{"compound": "TiRh3Zn2", "space_group": "Cmmm", "method": "r²SCAN", "density of electronic states at ε_F [per eV per atom]": 0.27}
{"compound": "Sc5ZrRu6", "space_group": "Immm", "method": "r²SCAN", "CIE 1976 lightness": 72, "CIELAB a* (+ red, − green)": -6, "CIE 1976 b* coordinate": 2, "C*": 6}
{"compound": "ordered HgS0.8Te0.2", "space_group": "R3m", "method": "PBEsol", "Hill shear modulus [GPa]": 14.30, "E_VRH [GPa]": 39.45, "elastic constant C11 [GPa]": 75.41, "elastic constant C12 [GPa]": 47.70, "elastic constant C13 [GPa]": 39.24, "elastic constant C33 [GPa]": 87.40}
{"compound": "Al2Te5", "space_group": "C2/m", "system": "antimony-on-tellurium substitution (Sb_Te), at (0, 0, 0) on Wyckoff site 2a, growth optimized to form this defect", "method": "r²SCAN+rVV10 with HSE06 band edges", "ΔE_f(q = +1) with the Fermi energy at the VBM [eV]": 0.23, "ΔE_f(q = 0) with the Fermi energy at the VBM [eV]": 0.75, "ΔE_f(q = -1) with the Fermi energy at the VBM [eV]": 1.58}
{"compound": "Ta3MnRh4", "space_group": "I4/mmm", "method": "PET-OMat-S (machine-learned potential)", "lowest ω_opt(Γ) (< 0 if imaginary) [cm-1]": 55.91}
{"compound": "C14 TiCr2", "method": "r²SCAN", "volume per atom [A^3/atom]": 13.2, "measured": "volume 14.05 Å³/atom (diffraction)"}
{"compound": "ordered Ba2AuAs0.5P0.5", "space_group": "P2/m", "system": "free holes", "method": "HSE06 + SOC", "Seebeck coefficient (1e+18 cm⁻³ doping, 600 K) [μV/K]": 765, "Seebeck coefficient (1e+19 cm⁻³ doping, 600 K) [μV/K]": 582, "Seebeck coefficient (1e+20 cm⁻³ doping, 600 K) [μV/K]": 385, "Seebeck coefficient (1e+21 cm⁻³ doping, 600 K) [μV/K]": 199}
{"compound": "NiZrO3", "space_group": "R-3", "method": "vdW-DF-cx", "net magnetization [μ_B/atom]": 0.00}